Simulation summary

tetragonal Ir4Rh5Fe4 in No. 87 was studied in r2SCAN, where its E above hull equals 63 meV per atom, its cohesive energy per atom equals 5.81 eV/atom, its total DOS at the Fermi energy equals 0.91 per eV per atom, its bare Sommerfeld coefficient equals 27.8 mJ/(mol K²), its volumetric mass density equals 14.22 g/cm³ and its formation energy with SOC equals -0.094 eV/atom. tetragonal Ru2VTa3 in No. 123 was studied in r2SCAN, where its E above hull equals 31 meV per atom, its cohesive energy per atom equals 7.22 eV/atom, its total DOS at the Fermi energy equals 0.46 per eV per atom, its bare Sommerfeld coefficient equals 6.48 mJ/(mol K²), its volumetric mass density equals 14.1 g/cm³ and its formation energy with SOC equals -0.372 eV/atom. Within r2SCAN, cubic Co5CuSe8 in No. 216 is found to have an E above hull of 0.0 meV per atom, a cohesive energy per atom of 3.76 eV/atom, a total DOS at the Fermi energy of 0.26 per eV per atom, a bare Sommerfeld coefficient of 8.5 mJ/(mol K²) and a volumetric mass density of 6.65 g/cm³. When VCaO3 (Pnma) is measured, the Sommerfeld coefficient is 9.25 mJ/(mol K²) (below 20 K, by heat-pulse calorimetry, on a polycrystal). When VCaO3 (perovskite type, Pnma) is measured, the density is 4.291 g/cm³ (X-ray cell volume). rhombohedral VCaO3 in No. 167 was studied in r2SCAN, where its E above hull equals 8 meV per atom, its cohesive energy per atom equals 6.07 eV/atom, its total DOS at the Fermi energy equals 0.30 per eV per atom, its bare Sommerfeld coefficient equals 3.50 mJ/(mol K²) and its volumetric mass density equals 4.32 g/cm³. SrNi6As2 in P4/mmm was studied in r2SCAN, where its E above hull equals 93 meV per atom, its cohesive energy per atom equals 4.27 eV/atom, its total DOS at the Fermi energy equals 0.77 per eV per atom, its bare Sommerfeld coefficient equals 16.20 mJ/(mol K²) and its volumetric mass density equals 7.28 g/cm³. tetragonal ordered Ga0.75Al0.25 in No. 139 was studied in r2SCAN, where its E above hull equals 128 meV per atom, its cohesive energy per atom equals 2.90 eV/atom, its total DOS at the Fermi energy equals 0.36 per eV per atom, its bare Sommerfeld coefficient equals 0.84 mJ/(mol K²) and its volumetric mass density equals 5.71 g/cm³. Within r2SCAN, rhombohedral Sn3Au2Pd in No. 167 is found to have an E above hull of 8 meV per atom, a cohesive energy per atom of 3.71 eV/atom, a total DOS at the Fermi energy of 0.33 per eV per atom, a bare Sommerfeld coefficient of 4.68 mJ/(mol K²), a volumetric mass density of 10.86 g/cm³ and a formation energy with SOC of -0.262 eV/atom. Within r2SCAN, CoAuSe2 in P21/m is found to have an E above hull of 0.0 meV per atom, a cohesive energy per atom of 3.56 eV/atom, a total DOS at the Fermi energy of 0.05 per eV per atom, a bare Sommerfeld coefficient of 0.44 mJ/(mol K²), a volumetric mass density of 8.71 g/cm³ and a formation energy with SOC of -0.251 eV/atom. tetragonal Ga2IrRuFe2Ti2 in No. 115 was studied in r2SCAN, where its E above hull equals 70 meV per atom, its cohesive energy per atom equals 5.25 eV/atom, its total DOS at the Fermi energy equals 0.26 per eV per atom, its bare Sommerfeld coefficient equals 4.88 mJ/(mol K²), its volumetric mass density equals 10.01 g/cm³ and its formation energy with SOC equals -0.517 eV/atom. Within r2SCAN, monoclinic BeYbH4 in No. 15 is found to have an E above hull of 0.0 meV per atom, a cohesive energy per atom of 2.98 eV/atom, a total DOS at the Fermi energy of 0.10 per eV per atom, a bare Sommerfeld coefficient of 1.38 mJ/(mol K²), a volumetric mass density of 5.81 g/cm³ and a formation energy with SOC of -0.448 eV/atom. TeSe2 in Cmmm was studied in r2SCAN+rVV10, where its E above hull equals 97 meV per atom, its cohesive energy per atom equals 2.55 eV/atom, its total DOS at the Fermi energy equals 0.16 per eV per atom, its bare Sommerfeld coefficient equals 1.14 mJ/(mol K²), its volumetric mass density equals 5.12 g/cm³ and its formation energy with SOC equals 0.083 eV/atom. rhombohedral Al4CuNi2Co in No. 166 was studied in r2SCAN, where its E above hull equals 15 meV per atom, its cohesive energy per atom equals 4.57 eV/atom, its total DOS at the Fermi energy equals 0.24 per eV per atom, its bare Sommerfeld coefficient equals 4.48 mJ/(mol K²) and its volumetric mass density equals 6.04 g/cm³. monoclinic AuPd8V2 in No. 12 was studied in r2SCAN, where its E above hull equals 16 meV per atom, its cohesive energy per atom equals 4.36 eV/atom, its total DOS at the Fermi energy equals 0.72 per eV per atom, its bare Sommerfeld coefficient equals 18.7 mJ/(mol K²), its volumetric mass density equals 11.65 g/cm³ and its formation energy with SOC equals -0.221 eV/atom. orthorhombic Ir3V in No. 59 was studied in r2SCAN, where its E above hull equals 57 meV per atom, its cohesive energy per atom equals 7.01 eV/atom, its total DOS at the Fermi energy equals 0.58 per eV per atom, its bare Sommerfeld coefficient equals 5.48 mJ/(mol K²), its volumetric mass density equals 18.88 g/cm³ and its formation energy with SOC equals -0.498 eV/atom. La8NiRh2C in P2/m was studied in r2SCAN, where its E above hull equals 86 meV per atom, its cohesive energy per atom equals 4.88 eV/atom, its total DOS at the Fermi energy equals 1.10 per eV per atom, its bare Sommerfeld coefficient equals 31.2 mJ/(mol K²) and its volumetric mass density equals 6.22 g/cm³. Within r2SCAN+rVV10, monoclinic Bi3PtSr3 in No. 12 is found to have an E above hull of 72 meV per atom, a cohesive energy per atom of 3.68 eV/atom, a total DOS at the Fermi energy of 0.41 per eV per atom, a bare Sommerfeld coefficient of 6.79 mJ/(mol K²), a volumetric mass density of 8.09 g/cm³ and a formation energy with SOC of -0.856 eV/atom. Zr6RhSn in Pm-3 was studied in r2SCAN, where its E above hull equals 76 meV per atom, its cohesive energy per atom equals 5.72 eV/atom, its total DOS at the Fermi energy equals 1.20 per eV per atom, its bare Sommerfeld coefficient equals 22.56 mJ/(mol K²), its volumetric mass density equals 7.58 g/cm³ and its formation energy with SOC equals -0.361 eV/atom. BaPt2Zn2 in I4/mmm was studied in r2SCAN, where its E above hull equals 27 meV per atom, its cohesive energy per atom equals 3.97 eV/atom, its total DOS at the Fermi energy equals 0.34 per eV per atom, its bare Sommerfeld coefficient equals 4.00 mJ/(mol K²), its volumetric mass density equals 10.46 g/cm³ and its formation energy with SOC equals -0.668 eV/atom. Within r2SCAN+U, Ag3Ni(PO4)2 in C2/m is found to have an E above hull of 21 meV per atom, a total DOS at the Fermi energy of 0.26 per eV per atom, a bare Sommerfeld coefficient of 8.7 mJ/(mol K²) and a volumetric mass density of 5.81 g/cm³. Within r2SCAN, Hf6Ni7Al16 in Fm-3m is found to have an E above hull of 0.0 meV per atom, a cohesive energy per atom of 5.07 eV/atom, a total DOS at the Fermi energy of 0.35 per eV per atom, a bare Sommerfeld coefficient of 23.8 mJ/(mol K²), a volumetric mass density of 7.45 g/cm³ and a formation energy with SOC of -0.652 eV/atom. Measurements on RhGe4 (P3121) find a density of 7.5 g/cm³ (experimental, not X-ray). RhGe4 in P3121 was studied in r2SCAN, where its E above hull equals 96 meV per atom, its cohesive energy per atom equals 4.32 eV/atom, its total DOS at the Fermi energy equals 0.29 per eV per atom, its bare Sommerfeld coefficient equals 3.40 mJ/(mol K²) and its volumetric mass density equals 7.49 g/cm³. Within r2SCAN, cubic InFeLa3 in No. 221 is found to have an E above hull of 152 meV per atom, a cohesive energy per atom of 3.93 eV/atom, a total DOS at the Fermi energy of 0.90 per eV per atom, a bare Sommerfeld coefficient of 10.55 mJ/(mol K²) and a volumetric mass density of 6.73 g/cm³. Within r2SCAN, cubic CuPt6Fe in No. 225 is found to have an E above hull of 16 meV per atom, a cohesive energy per atom of 5.54 eV/atom, a total DOS at the Fermi energy of 0.83 per eV per atom, a bare Sommerfeld coefficient of 15.60 mJ/(mol K²), a volumetric mass density of 18.41 g/cm³ and a formation energy with SOC of -0.192 eV/atom. Within r2SCAN, tetragonal ordered Hf0.2Zr0.8Co in No. 123 is found to have an E above hull of 1 meV per atom, a cohesive energy per atom of 5.61 eV/atom, a total DOS at the Fermi energy of 0.50 per eV per atom, a bare Sommerfeld coefficient of 2.38 mJ/(mol K²), a volumetric mass density of 8.49 g/cm³ and a formation energy with SOC of -0.339 eV/atom.